In7S10 [R32] was studied in r²SCAN+rVV10, where its S_vib(50 K) equals 97 J/(mol K), its S_vib(100 K) equals 224 J/(mol K), its S_vib(200 K) equals 434 J/(mol K), its S_vib(298 K) equals 581 J/(mol K), its S_vib(600 K) equals 864 J/(mol K) and its S_vib(1000 K) equals 1076 J/(mol K).
Ce4GePo3 [I4/mmm] was studied in r²SCAN+rVV10, where its E_coh equals 4.85 eV atom⁻¹, its N(E_F) equals 0.71 per eV per atom, its band-structure Sommerfeld coefficient γ_band equals 13.44 mJ/(mol K²), its D_calc equals 7.71 g/cc and its formation energy with SOC equals -1.150 eV atom⁻¹.
Within r²SCAN, Zr₂Pd₄Au₃ [C2/m] is found to have an energy above the hull (EAH) of 7 meV/atom, an E_coh of 4.90 eV atom⁻¹, a N(E_F) of 0.42 per eV per atom, a band-structure Sommerfeld coefficient γ_band of 8.91 mJ/(mol K²), a D_calc of 13.14 g/cc and a formation energy with SOC of -0.684 eV atom⁻¹.
SrPdZn₂In [Imm2] was studied in r²SCAN, where its energy above the hull (EAH) equals 88 meV/atom, its E_coh equals 2.70 eV atom⁻¹, its N(E_F) equals 0.52 per eV per atom, its band-structure Sommerfeld coefficient γ_band equals 6.10 mJ/(mol K²) and its D_calc equals 6.69 g/cc.
rock salt tin selenide (SnSe) [Fm3̄m] was studied in LDA, where its mean linear expansion coefficient α at 300 K equals 17.88 ×10⁻⁶ K⁻¹, its overall Grueneisen parameter (T = 300 K) equals 2.177, its constant-pressure heat capacity at 300 K equals 50.64 J/(mol K) and its S at 298.15 K equals 91.62 J/(mol K). Measurements on SnSe (Pnma) find a heat capacity of 47.44 J/(mol K) (polycrystal, 295 K, differential scanning calorimetry) and a standard entropy of 88.7 J/(mol K) (298 K).
Mn₃PdP₂ [Pmc2₁] was studied in r²SCAN, where its energy above the hull (EAH) equals 0.0 meV/atom, its E_coh equals 4.01 eV atom⁻¹, its N(E_F) equals 0.10 per eV per atom, its band-structure Sommerfeld coefficient γ_band equals 1.44 mJ/(mol K²) and its D_calc equals 6.51 g/cc.
FeCu2Al4 [R-3m] was studied in PBEsol+DMFT, where its Sommerfeld coefficient γ equals 7.049 mJ/(mol K²).
Within r²SCAN, Mg₄ZnGa [P4/mmm] is found to have an energy above the hull (EAH) of 67 meV/atom, an E_coh of 1.92 eV atom⁻¹, a N(E_F) of 0.31 per eV per atom, a band-structure Sommerfeld coefficient γ_band of 4.32 mJ/(mol K²) and a D_calc of 3.28 g/cc.
Within r²SCAN, YbAu₂In [Fm3̄m] is found to have an energy above the hull (EAH) of 8 meV/atom, an E_coh of 3.53 eV atom⁻¹, a N(E_F) of 0.69 per eV per atom, a band-structure Sommerfeld coefficient γ_band of 6.48 mJ/(mol K²), a D_calc of 13.52 g/cc and a formation energy with SOC of -0.727 eV atom⁻¹.
CaCu4Sb2 [R-3m] was studied in r²SCAN, where its energy above the hull (EAH) equals 58 meV/atom, its E_coh equals 3.53 eV atom⁻¹, its N(E_F) equals 0.25 per eV per atom, its band-structure Sommerfeld coefficient γ_band equals 4.13 mJ/(mol K²), its D_calc equals 6.96 g/cc and its formation energy with SOC equals -0.279 eV atom⁻¹.
Ca₂IrPd₃Ga₄ [P4̄m2] was studied in r²SCAN, where its energy above the hull (EAH) equals 26 meV/atom, its E_coh equals 4.24 eV atom⁻¹, its N(E_F) equals 0.39 per eV per atom, its band-structure Sommerfeld coefficient γ_band equals 9.1 mJ/(mol K²), its D_calc equals 7.79 g/cc and its formation energy with SOC equals -0.736 eV atom⁻¹.
Within r²SCAN, Ca₃AuGa₂ [Cmmm] is found to have an energy above the hull (EAH) of 51 meV/atom, an E_coh of 3.15 eV atom⁻¹, a N(E_F) of 0.49 per eV per atom, a band-structure Sommerfeld coefficient γ_band of 6.90 mJ/(mol K²), a D_calc of 5.26 g/cc and a formation energy with SOC of -0.591 eV atom⁻¹.
Within r²SCAN+rVV10, Se₀.₈₁Sb₀.₁₂Ge₀.₀₇ glass (remark: a learned potential made the glass) is found to have a vibrational entropy at 300 K of 5.28 k_B per atom and a zero-point energy (ZPE) of 24.4 meV/atom.
ZrTi2InB [P4/mmm] was studied in PBEsol+DMFT, where its Sommerfeld coefficient γ equals 10.700 mJ/(mol K²).
HfRhNiSn [F4̄3m] was studied in PBEsol+DMFT, where its Sommerfeld coefficient γ equals 6.964 mJ/(mol K²).
Mn6Si3Ge [R3m] was studied in PBEsol+DMFT, where its Sommerfeld coefficient γ equals 101.1 mJ/(mol K²).
Within r²SCAN, La₂Ni₂Si [Immm] is found to have an energy above the hull (EAH) of 48 meV/atom, an E_coh of 4.90 eV atom⁻¹, a N(E_F) of 0.61 per eV per atom, a band-structure Sommerfeld coefficient γ_band of 7.15 mJ/(mol K²) and a D_calc of 7.03 g/cc.
Within r²SCAN, MnNi₂Ir₆ [P1̄] is found to have an energy above the hull (EAH) of 43 meV/atom, an E_coh of 6.22 eV atom⁻¹, a N(E_F) of 0.88 per eV per atom, a band-structure Sommerfeld coefficient γ_band of 18.63 mJ/(mol K²), a D_calc of 18.31 g/cc and a formation energy with SOC of -0.091 eV atom⁻¹.
TaWCo₃Cu [R3m] was studied in PBEsol+DMFT (remark: doubtful: the result may owe much to the strain of another method's geometry), where its Sommerfeld coefficient γ equals 31.974 mJ/(mol K²).
Within r²SCAN, TiCoIrAl [F4̄3m] is found to have an energy above the hull (EAH) of 0.0 meV/atom, an E_coh of 5.93 eV atom⁻¹, a N(E_F) of 0.28 per eV per atom, a band-structure Sommerfeld coefficient γ_band of 2.68 mJ/(mol K²), a D_calc of 10.07 g/cc and a formation energy with SOC of -0.894 eV atom⁻¹.
Within r²SCAN+U, Sc₂VMoO₆ [R3] is found to have an isochoric heat capacity C_V at T = 50 K of 14 J/(mol K), an isochoric heat capacity C_V at T = 100 K of 60 J/(mol K), an isochoric heat capacity C_V at T = 200 K of 146 J/(mol K), an isochoric heat capacity C_V at T = 298 K of 190 J/(mol K), an isochoric heat capacity C_V at T = 600 K of 232 J/(mol K) and an isochoric heat capacity C_V at T = 1000 K of 243 J/(mol K).
Cu2C3S3 [P-1] was studied in r²SCAN, where its isochoric heat capacity C_V at T = 50 K equals 35.2 J/(mol K), its isochoric heat capacity C_V at T = 100 K equals 70.4 J/(mol K), its isochoric heat capacity C_V at T = 200 K equals 114.4 J/(mol K), its isochoric heat capacity C_V at T = 298 K equals 138.4 J/(mol K), its isochoric heat capacity C_V at T = 600 K equals 172.8 J/(mol K) and its isochoric heat capacity C_V at T = 1000 K equals 188.0 J/(mol K).
Ru₃PdAl₄ [Pmmm] was studied in r²SCAN, where its energy above the hull (EAH) equals 5 meV/atom, its E_coh equals 5.50 eV atom⁻¹, its N(E_F) equals 0.44 per eV per atom, its band-structure Sommerfeld coefficient γ_band equals 8.32 mJ/(mol K²) and its D_calc equals 8.01 g/cc.
Within r²SCAN, SrMg₂N₂ [P3̄m1] is found to have a S_vib(50 K) of 5.0 J/(mol K), a S_vib(100 K) of 21.5 J/(mol K), a S_vib(200 K) of 62.5 J/(mol K), a S_vib(298 K) of 99.0 J/(mol K), a S_vib(600 K) of 176.0 J/(mol K) and a S_vib(1000 K) of 237.5 J/(mol K).
Within r²SCAN, MgZrN₂ [Pnma] is found to have an isochoric heat capacity C_V at T = 50 K of 6.0 J/(mol K), an isochoric heat capacity C_V at T = 100 K of 23.6 J/(mol K), an isochoric heat capacity C_V at T = 200 K of 56.4 J/(mol K), an isochoric heat capacity C_V at T = 298 K of 74.0 J/(mol K), an isochoric heat capacity C_V at T = 600 K of 92.0 J/(mol K) and an isochoric heat capacity C_V at T = 1000 K of 96.8 J/(mol K).
Within r²SCAN+rVV10, MnCrSe₄ [P2/m] is found to have an energy above the hull (EAH) of 1 meV/atom, an E_coh of 3.69 eV atom⁻¹, a N(E_F) of 0.33 per eV per atom, a band-structure Sommerfeld coefficient γ_band of 4.62 mJ/(mol K²) and a D_calc of 5.70 g/cc.
BiS [P-3m1] was studied in r²SCAN+rVV10, where its energy above the hull (EAH) equals 40 meV/atom, its E_coh equals 3.15 eV atom⁻¹, its N(E_F) equals 0.09 per eV per atom, its band-structure Sommerfeld coefficient γ_band equals 0.40 mJ/(mol K²), its D_calc equals 7.25 g/cc and its formation energy with SOC equals -0.252 eV atom⁻¹. Experiment gives BiS (phase not stated) a density of 7.7 g/cm³.
Within r²SCAN, Eu5Ru2O12 [C2/m] is found to have a S_vib(50 K) of 28 J/(mol K), a S_vib(100 K) of 103 J/(mol K), a S_vib(200 K) of 268 J/(mol K), a S_vib(298 K) of 408 J/(mol K), a S_vib(600 K) of 701 J/(mol K) and a S_vib(1000 K) of 935 J/(mol K).
Within PBEsol+DMFT, Zr₂FeRh [P4/mmm] is found to have a Sommerfeld coefficient γ of 17.872 mJ/(mol K²).
ThFe₂Al₁₀ [Cmcm] was studied in r²SCAN, where its energy above the hull (EAH) equals 0.0 meV/atom, its E_coh equals 4.23 eV atom⁻¹, its N(E_F) equals 0.21 per eV per atom, its band-structure Sommerfeld coefficient γ_band equals 6.4 mJ/(mol K²), its D_calc equals 4.99 g/cc and its formation energy with SOC equals -0.294 eV atom⁻¹.
Within PET-OMAD-S (machine-learned potential), Ta₂Nb [I4/mmm] is found to have a minimum optical phonon frequency ω_min at the Γ point (imaginary modes negative) of 124.9 cm⁻¹, a mean linear expansion coefficient α at 300 K of 8.101 ×10⁻⁶ K⁻¹, an overall Grueneisen parameter (T = 300 K) of 1.758, a constant-pressure heat capacity at 300 K of 73.56 J/(mol K) and a S at 298.15 K of 124.32 J/(mol K).
Within r²SCAN+U, MnGaRhO₆ [P4₂nm] is found to have an energy above the hull (EAH) of 53 meV/atom, a N(E_F) of 0.02 per eV per atom, a band-structure Sommerfeld coefficient γ_band of 0.54 mJ/(mol K²) and a D_calc of 6.03 g/cc.